Computed values

V2ZrCaO8 (I-4m2, no. 119), vacancy on the O sublattice, site multiplicity 8, Wyckoff letter i, coordinates 0.32, 0, 0.06 / r2SCAN with HSE06 band edges (remark: further charges may be stable) / zero phonon line (hole capture at charge +1) 3.03 eV / relaxation energy (hole capture at charge +1) 0.96 eV / mean phonon energy (hole capture at charge +1) 77 meV / lower bound on the Huang Rhys factor (hole capture at charge +1) 12.5 / classical barrier to nonradiative capture (hole capture at charge +1) 1.11 eV / emission peak if radiative (hole capture at charge +1) 2.07 eV
Ba5Ga (P4/mmm) / r²SCAN / shear modulus 7.6 GPa / Young's modulus 18.8 GPa / Poisson ratio 0.23 / density 3.79 g/cm³ / hydrostatic bulk modulus 11.7 GPa / universal anisotropy index 0.17
CsLiCoBr4 (P21/m) / r2SCAN+U+rVV10 / formation energy -1.4 eV per atom
Ti6GaSn2 (P-62m) / r²SCAN / field gradient Vzz (Ga) -3.09 ×10²¹ V/m² / field gradient's asymmetry (Ga) 0.08 / quadrupole coupling size (Ga) 12.8 MHz / highest NQR line (Ga) 6.40 MHz / field gradient Vzz (Sn) 13.6 ×10²¹ V/m² / field gradient's asymmetry (Sn) 0.03
AlGaMgTe3Se (P1, no. 1) / r2SCAN+rVV10 / computed least direct gap with spin-orbit coupling 2.01 eV
VNiO4 (C2/m, no. 12) / r2SCAN+U / resistivity times mean free path along worst axis 261 ×10⁻¹⁶ Ω m² / spin polarisation of current 100 %
NaBC (P63/mmc), (11-20) surface, 4.2 Å film / LDA (remark: doubtful: it includes the strain energy of another functional's geometry) / surface energy 2.0 J/m²
Ce6S5Cl (C2/m, no. 12) / HSE / computed band gap 0.0 eV
Zr3Te4S2 (C2/m, no. 12), temperature: 300, mass of: S, mass: 127.6 / Boltzmann equation in r2SCAN+rVV10, with S's mass set to 127.6 (remark: without scattering by electrons; metallic, and in good metals electrons carry most of the heat; the lattice part leaves out scattering by electrons, so may be too high) / mean lattice thermal conductivity at 300 K by the Boltzmann equation in r2SCAN, with one element's mass changed 4.44 W/(m K) / lattice thermal conductivity in its best direction at 300 K by the Boltzmann equation in r2SCAN, with one element's mass changed 7.75 W/(m K) / lattice thermal conductivity in its worst direction at 300 K by the Boltzmann equation in r2SCAN, with one element's mass changed 0.93 W/(m K) / ratio of the best direction's lattice thermal conductivity to the worst's at 300 K by the Boltzmann equation in r2SCAN, with one element's mass changed 8.32 / mean lattice thermal conductivity with one isotope of each element at 300 K by the Boltzmann equation in r2SCAN, with one element's mass changed 4.49 W/(m K) / lattice thermal conductivity along a at 300 K by the Boltzmann equation in r2SCAN, with one element's mass changed 4.65 W/(m K)
Eu2SrSbBr3 (P4/mmm, no. 123) / r2SCAN+rVV10 / permittivity at 633 nm (ε1) 6.1 / permittivity at 633 nm (ε2) 2.4
Mn3B (P4_2/n, no. 86) / r²SCAN / net magnetic moment 0.0 μB per atom
amorphous B12.8Ge12.1Si10.6O64.5 / r2SCAN+rVV10 (remark: a learned potential made the glass; this method failed its lab check; its conductivities tend to be low) / Allen-Feldman thermal conductivity (600 K) 0.659 W/(m K)
NiNb2 (I4/mcm, no. 140) / TM / density of states within about 0.2 eV of the Fermi level 1.166 states/eV per atom
PtRb2Se2 (Immm, no. 71) / GGA-PBEsol / static dielectric constant 10
Al4Pt3Ca2Si (P-4m2, no. 115) / r²SCAN / absorption of a small sphere in water (400 to 700 nm) 24 μm²/μm³ / absorption of a small sphere in water (700 to 1350 nm) 4.8 μm²/μm³
Y15GdO24(110) (C2, no. 5), outermost layer YO3, subsurface 2 Y, from the bulk band edges / r²SCAN / surface electron affinity 0.5 eV
Al2Zn2AgCu2 (C2/m, no. 12) / r²SCAN / quadrupole coupling size (Al) 0.938 MHz / highest NQR line (Al) 0.281 MHz
double perovskite TaInSr2O6, vacancy on the O sublattice, 4e site (0.33, 0.23, 0.04) / r2SCAN with HSE06 band edges (remark: further charges may be stable) / transition level above valence band (+2/+1) 3.15 eV / transition level below conduction band (+2/+1) 2.70 eV / transition level above valence band (+1/0) 3.23 eV / transition level below conduction band (+1/0) 2.62 eV
YMgNS (P4/mmm, no. 123) / r²SCAN / lowest optical phonon at the zone centre (negative if imaginary) -245.3 cm⁻¹
ZnCdMgTe3 (R3m, no. 160) / r²SCAN / formation energy -0.7 eV per atom
AlGa6La2 (P-3m1, no. 164) / r²SCAN / bulk modulus 74 GPa
Al2PtLi (Fm-3m, no. 225) / r²SCAN / reflectance (450 nm) 23 % / reflectance (550 nm) 27 % / reflectance (633 nm) 82 % / reflectance (650 nm) 85 %
TaAs (I41md), +1.5% uniaxial strain along [001] / GGA-PBEsol / lowest optical phonon at the zone centre (negative if imaginary) 124.1 cm⁻¹
EuCaCs2Sb2 (P-4m2, no. 115) / r2SCAN+rVV10 / field gradient Vzz (Cs) 0.58 ×10²¹ V/m² / field gradient's asymmetry (Cs) 0.66 / quadrupole coupling size (Cs) 0.048 MHz / highest NQR line (Cs) 0.010 MHz / field gradient Vzz (Ca) 1.72 ×10²¹ V/m² / field gradient's asymmetry (Ca) 0.00
BaLaIO6 (P312) / r²SCAN / formation energy -2.0 eV per atom
CuPdIrLa2 (P4/nmm, no. 129) / r²SCAN / states at the Fermi level per eV per atom of its element (La 5d) 0.39 / states at the Fermi level per eV per atom of its element (La 4f) 0.043 / states at the Fermi level per eV per atom of its element (Ir 5d) 0.10 / states at the Fermi level per eV per atom of its element (Pd 4d) 0.11 / states at the Fermi level per eV per atom of its element (Cu 3d) 0.075
Pt3Sr2O8(0001) (R-3m, no. 166), outermost layer Sr, subsurface 3 O, from the bulk band edges / HSE / surface electron affinity 0.6 eV
double perovskite MgLa2GeO6, T = 600 K / r²SCAN / lattice thermal conductivity within one 100 nm grain (a) 1.6 W/(m K) / lattice thermal conductivity within one 100 nm grain (b) 1.6 W/(m K) / lattice thermal conductivity within one 100 nm grain (c) 1.9 W/(m K)
CdBa (Pm-3m, no. 221) / r²SCAN / reflectance (450 nm) 61 % / reflectance (550 nm) 59 % / reflectance (633 nm) 50 % / reflectance (650 nm) 48 %
Ti2MgO5 (Cmcm, no. 63) / r²SCAN (remark: without LO-TO splitting) / highest zone-center phonon frequency 984 cm⁻¹ [experiment: highest zone-centre phonon = 784 cm⁻¹ (at room temperature, by Raman spectroscopy, on a powder)]
SnCs2S14 (P2_1/c, no. 14) / r2SCAN+rVV10 shifted to the HSE06 gap / computed onset above band gap 0.07 eV / onset of direct absorption at 10 per μm 3.02 eV / direct absorption at 589 nm 0.00 per μm / efficiency of an ideal solar cell 0.5 μm thick by direct absorption 12.4 %
iron monostannide (0001)/magnesium bromide (0001) junction / r2SCAN+rVV10 (remark: this method failed a lab check: work of separation) / work of separation 0.238 J/m²